* Ge3O4 (P42/mbc, No. 135), F(O), 8g (0.33, 0.83, 0.25), in the defect's most favourable growth limit: r2SCAN with HSE06 band edges defect formation energy at the valence band maximum (q = +1) -0.63 eV, defect formation energy at the valence band maximum (q = 0) 1.63 eV, defect formation energy at the valence band maximum (q = -1) 3.26 eV
* CaNa2Se2 (P-3m1, No. 164): PET-OMAD-S (machine-learned potential) (remark: without LO-TO splitting) highest optical phonon frequency at Γ 211 1/cm
* ZrSn2S3Se3 (R3, No. 146): HSE06 theoretical direct band gap 1.549 eV
* VSb2 (I4/mcm, No. 140): HISS cell volume per atom 19.3 Å3/atom; vs experimental value: volume 20.18 Å³/atom (293 K, diffraction)
* HfRhGe (Pnma, No. 62): r2SCAN (remark: metallic, and in good metals electrons carry most of the heat) Pugh ratio (K/G) 2.15, longitudinal sound velocity 5.04 km/s, S-wave velocity V_S 2.70 km/s, mean sound speed 3.01 km/s, Debye temperature 354 K, minimum lattice thermal conductivity κ_min 0.90 W m-1 K-1; vs experimental value: HfRhGe (P-62m): Debye temperature 310 K (single crystal, calorimetric, low-temperature specific heat in 1 T)
* Mg2Ag3PdZn2 (Fmmm): HSE06 N(E) within ~0.4 eV of E_F 0.271 states/eV per atom, highest phonon frequency at q = 0 for the cell used in the calculation 264.3 1/cm
* Si2N2O(100)/Ba2ZrO4(110), coincidence cell 2: r2SCAN+rVV10 shortest nearest-neighbor distance across the interface 1.63 angstrom
* CdCl2-type NiCl2 (R-3m): r2SCAN+U+rVV10 bulk modulus 31 GPa; vs experimental value: bulk modulus 25.3 GPa
* Sr2GeAs2 (P21/c): r2SCAN+rVV10 CBM effective mass 0.49 m_e
* HgZnSeTe (Cc, No. 9): r2SCAN orientationally averaged effective hole mass (harmonic average) 0.102 m_e
* Y6Si2SbTe3 (C2/m, No. 12): r2SCAN+rVV10 abs. cross section per particle volume (small sphere in water, 400–700 nm) 14 μm²/μm³, abs. cross section per particle volume (small sphere in water, 700–1350 nm) 4.1 μm²/μm³
* P6/mmm TaB2(0001) on Fm-3m SrO(100): r2SCAN+rVV10 shortest nearest-neighbor distance across the interface 2.05 angstrom, interface dipole 4.59 eV
* MoMnCo2 (P4/mmm): r2SCAN with spin–orbit coupling spin part of the magnetisation 1.56 T
* Y3Sc2Cu3 (Immm, No. 71): r2SCAN λ_e-ph 0.51, share of the total EPC constant due to the three lowest-frequency phonon branches 20 %, critical temperature for superconductivity 1.1 K, anisotropic T_c 1.3 K, McMillan T_c 1.3 K, Tc (Allen-Dynes) 1.3 K
* Ba4Bi3CuO12 (Im-3m, No. 229): r2SCAN net spin moment 0.03 Bohr magnetons per atom
* CsRb2NpO5 (Immm, No. 71): r2SCAN cell volume per atom 20.6 Å3/atom